Computed values

Calculations on BaMgSn [P6₃/mmc] with DFT-HSE06 yield a theoretical energy band gap of 0.15 eV.
Calculations on NiPt₃Te₄ [Fmmm] with DFT-HSE06 yield a theoretical energy band gap of 0.00 eV.
Calculations on BaLiBi [P6₃/mmc] (+1.8% shear strain between [0001] and [1-100]) with DFT-HSE06 yield a theoretical energy band gap of 1.12 eV.
Calculations on BaCaSn [Pnma] with HSE06 with spin-orbit coupling yield a theoretical energy band gap of 0.57 eV.
Calculations on ZrAuCu [P-6m2] with DFT-HSE06 yield a theoretical energy band gap of 0.00 eV.
With DFT-PBEsol, we obtain for a (1 0 0) slab of Ti₂TaGe₂ [P4/mbm] (6.8 Å film) a theoretical energy band gap of 0.00 eV.
When ZnSnAs2 (I-42d) is measured, the band gap is 0.7 eV (polycrystal, thermal gap from Arrhenius slope of high-temperature conductivity). Calculations on chalcopyrite ZnSnAs2 [I-42d] (on the r2SCAN+rVV10 structure) with r2SCAN0 yield a theoretical energy band gap of 1.55 eV.
Calculations on CrMnPt₄Al₂ [P4/mmm] with DFT-HSE06 (remark: not the ground state) yield a theoretical energy band gap of 0.00 eV.
Calculations on GaAl₂As₂Sb [Imm2] (+3.6% biaxial strain in the (010) plane, other dimensions held) with ωB97X yield a theoretical energy band gap of 5.25 eV.
With DFT-HSE06, we obtain for BaZn(CN₂)₂ [Pbca] a theoretical energy band gap of 4.99 eV.
Experimentally, ScBr3 (R-3) has an optical gap of 3.5 eV (p to d band edge, approximate, optical absorption). With TASK, we obtain for ScBr₃ [R3̄c] a theoretical energy band gap of 3.27 eV.
Calculations on Rb3HPo [Pm-3m] with DFT-HSE06 yield a theoretical energy band gap of 2.90 eV.
Experimentally, LiTaO3 (R3c) has a band gap of 4.7 eV. Calculations on LiTaO3 [Cmcm] with DFT (LDA) yield a theoretical energy band gap of 3.59 eV.
Calculations on WFeSi [F4̄3m] with DFT-HSE06 yield a theoretical energy band gap of 0.59 eV.
Calculations on Hf₃ZrO₈ [P4̄m2] (on the lattice of Hf3TiO8) with optB88-vdW yield a theoretical energy band gap of 4.50 eV.
Calculations on BaLaMg₂Sn₂ [P3̄m1] with DFT-r2SCAN yield a theoretical energy band gap of 0.00 eV.
Calculations on LiBaCeBr₆ [P3̄1c] with DFT-HSE06 yield a theoretical energy band gap of 4.81 eV.
Calculations on Ca₂Br₃Cl [C2/m] with DFT-HSE06 yield a theoretical energy band gap of 5.88 eV.
With DFT-PBEsol, we obtain for Zn₇Ni [Fm3̄m] a theoretical energy band gap of 0.00 eV.
With HSE12s, we obtain for Ta₅Si [P2/m] (remark: doubtful) a theoretical energy band gap of 0.00 eV.
With DFT-r2SCAN, we obtain for Tl₃CuCd₂F₉ [C2/m] a theoretical energy band gap of 1.09 eV.
With DFT-r2SCAN, we obtain for ScCu₅ [P6/mmm] a theoretical energy band gap of 0.00 eV.
Calculations on Sc2NiGeSi [C2/m] with DFT-r2SCAN yield a theoretical energy band gap of 0.00 eV.
Calculations on In3GaBi4 [P-4m2] with HSEsol yield a theoretical energy band gap of 0.00 eV.
With DFT-r2SCAN, we obtain for Ti₂₄Sn₁₂O [P6̄2m] (no spin) a theoretical energy band gap of 0.00 eV.
Calculations on Mg₂Cd₃STe₄ [R3m] with AM05 yield a theoretical energy band gap of 0.96 eV.
Calculations on LiPbCoH6 [P3m1] with DFT-r2SCAN yield a theoretical energy band gap of 2.13 eV.
With DFT-HSE06, we obtain for SrEuCu₂S₂F₂ [P4mm] a theoretical energy band gap of 2.28 eV.
With DFT-HSE06, we obtain for Zr6GeSb [Pm-3] a theoretical energy band gap of 0.00 eV.
Calculations on Sr₂HTeF [I4̄m2] with DFT-r2SCAN yield a theoretical energy band gap of 2.35 eV.
Experiment gives Ag2GeS3 (Cmc21) a band gap of 1.98 eV (optical absorption edge). Calculations on Ag₂GeS₃ [P2₁/c] with DFT-PBEsol yield a theoretical energy band gap of 0.94 eV.
In experiments on CrOCl (Pmmn), the band gap is 3.2 eV. With G0W0@HSE06, we obtain for CrOCl [Pmmn] (on the r2SCAN+U+rVV10 structure) a theoretical energy band gap of 4.13 eV.